crystal	space group	case	lab value	functional	remark	result
MgSb₂(BF₄)₂F₆	R3	-	-	DD-r2SCANH with spin-orbit coupling	-	theoretical band gap 8.78 eV
MnScWO₆	P4₂nm	-	-	r2SCAN+U shifted to the HSE06 gap	-	E_onset (direct absorption, α = 1/μm) 2.82 eV; theoretical excess of the optical onset over the energy gap 0.03 eV; E_onset (direct absorption, α = 10/μm) 2.92 eV; direct absorption coefficient at 589 nm 0.00 per μm; ideal solar cell efficiency η (thickness L = 0.5 μm, direct absorption) 4.2 %
HfV₃C₂As₂	P3m1	-	-	r²SCAN	-	E_form -0.71 eV/atom
ScHfZr₂N	P4/mmm	-	-	r²SCAN	-	DOS at EF with SOC 0.86 per eV per atom; cohesive energy including spin-orbit coupling 5.96 eV/atom
Ru₂P₂SeS	P1̄	64% unlike-species pairs, P1̄ ordering	-	OFR2	doubtful: it includes the strain energy of another functional's geometry	relative energy vs. the P1̄ ordering with 36% heteroatomic pairs 2.543 meV atom⁻¹
CsCl-type YCu	-	-	formation enthalpy -39 kJ/mol, or -0.2 eV/atom	rVV10	-	E_form -0.28 eV/atom
orthorhombic NbB(010) with an anti-ThCr2Si2-type Gd₂BiO₂(103) overlayer	-	-	-	r2SCAN+rVV10	-	interface separation energy 2.51 J/m²; shortest film–substrate distance 2.01 Å; interfacial contact potential -0.53 eV
Al₂TiCl₈	C2/c	-	-	r2SCAN+U+rVV10	-	root-mean-square displacement of Al along one axis at 298 K 0.153 Å; root-mean-square displacement of Ti along one axis at 298 K 0.152 Å; root-mean-square displacement of Cl along one axis at 298 K 0.174 Å
Sr₂MgPt₃Sb₄	P4̄m2	-	-	r²SCAN	-	interband ε2 at 0.5 eV 56; interband ε2 at 0.75 eV 34; interband ε2 at 1 eV 23; interband ε2 at 1.25 eV 17; interband ε2 at 1.5 eV 12; interband ε2 at 2 eV 7.9
K₄U₃O₈(AsO₄)₂	P2₁/c	-	-	r²SCAN	-	hull distance 0.0 meV atom⁻¹; cohesive energy per atom 5.43 eV/atom; calculated density 5.07 g cm⁻³; energy of formation including the spin-orbit interaction -2.608 eV/atom
AgMgVO4	Pnma	-	-	r2SCAN shifted to the HSE06 gap	-	refractive index along the a axis at 589 nm 2.12; index of refraction for b-polarized light (589 nm) 2.25; refractive index nc at 589 nm 2.19
Sr₃Sc₂MoO₉	C2/m	-	-	r²SCAN	-	calculated density 5.04 g cm⁻³
LaInN	P4/nmm	-	-	HSE	-	atomic volume 27.1 Å3/atom
WIr₈	I4/mmm	-	-	r²SCAN	-	mean atoms-in-molecules (AIM) charge on W 1.42 e; mean atoms-in-molecules (AIM) charge on Ir -0.18 e
YSc₂Sb₃	I4/mmm	-	-	r2SCAN+rVV10	-	theoretical band gap including spin-orbit coupling 0.00 eV
As₄SOSe₄	Cm	-	-	rVV10	-	ω_max(Γ) of the simulation cell 575.4 cm⁻¹